Ho2O2(CN2) (space group P-3m1) was studied in PBEsol, Reuss's bound at 300 K, where its BR (300 K, PBEsol) equals 130 GPa.
magnesium zinc oxide (Mg2ZnO3) (space group I4/mmm) (+2.25% biaxial strain in the (001) plane) was studied in PBE+D3(BJ), where its hole eff. mass (directional harmonic avg.) equals 0.908 m₀, its energy relative to the unstrained structure equals 8.120 meV per atom and its mean in-plane stress σ∥ (positive = tensile) equals 5.979 GPa.
LuOCl (space group P4/nmm) was studied in r²SCAN, where its theoretical min. direct gap equals 5.47 eV.
Within r2SCAN+rVV10, KScOF2 (space group P4/mmm) is found to have a V/N of 14 A^3/atom.
calcium yttrium sulfide (CaYS2) (space group I41/amd) was studied in r²SCAN, where its crystal density equals 3.68 g/cm³, its formation energy ΔEcp relative to the most competing phases equals 24 meV per atom, its atomisation energy per atom equals 5.37 eV per atom and its electronic DOS g(EF) equals 0.33 per eV per atom.
Within r²SCAN, bismuth pyrotitanate (space group Fd-3m) is found to have a heat of formation of -2.4 eV per atom.
Within r²SCAN, zirconium tungsten silicide (ZrW2Si6) (space group I4/mmm) (no spin) is found to have a crystal density of 8.07 g/cm³, an atomisation energy per atom of 5.84 eV per atom and an electronic DOS g(EF) of 0.20 per eV per atom.
ScInGaN3 (space group P3m1) (+1.5% biaxial strain in the (0001) plane) was studied in PBEsol on HSE06 bands with spin–orbit coupling, where its orientation-averaged electron mobility at 300 K equals 832.7 cm²/Vs, its average in-plane electron mobility at 300 K (strain plane) equals 803.6 cm²/Vs, its electron mobility μe normal to the strain plane at 300 K equals 890.9 cm²/Vs, its hole mobility at 300 K averaged over x, y and z equals 64.20 cm²/Vs, its hole mobility at 300 K averaged over directions in the strained plane equals 50.97 cm²/Vs and its μp normal to the strained plane at 300 K equals 90.67 cm²/Vs.
AuC4N3 (space group P21/m) was studied in r2SCAN+D4, where its V/N equals 17 A^3/atom.
Within r2SCAN, of the electrons alone, at long wavelengths, rhombohedral calcium uranate is found to have a Δn of 0.298 and an optical refractive index of 2.374.
Within GGA-PBEsol, CsCl-type LiAg (space group Pm-3m) (+1% biaxial strain in the (110) plane) is found to have a V/N of 15 A^3/atom. Experiment gives unstrained LiAg (Pm-3m) a volume of 15.90 Å³/atom (diffraction).
Within PBE+D3(BJ), a 2D slab of rhombohedral molybdenum disulfide (5 layers) (remark: doubtful) is found to have a surface EA of 4.2 eV. In experiments on MoS2 (P63/mmc), the surface electron affinity is 4 eV.
Within r²SCAN, titanium niobium carbide (TiNbC) (space group Cmmm) is found to have a crystal density of 6.19 g/cm³, an atomisation energy per atom of 6.89 eV per atom and an electronic DOS g(EF) of 0.45 per eV per atom.
AgCrGeS4 (space group P2/m) was studied in r2SCANh, where its r2SCANh band gap equals 0.92 eV and its difference between the direct and fundamental band gaps (r2SCANh) equals 0.41 eV.
GaP with 35% GaAs, doped with 10^16 cm⁻³ Cd, grown at 850 °C with anion share 0.45 was studied in r2SCAN (remark: in holes, at the solubility limit), where its log10 of the doping limit per cubic centimeter equals 19.12.
Within HSE06@PBE, BaCaYNbO6 (space group F-43m) is found to have a theoretical direct gap Eg,dir of 4.851 eV.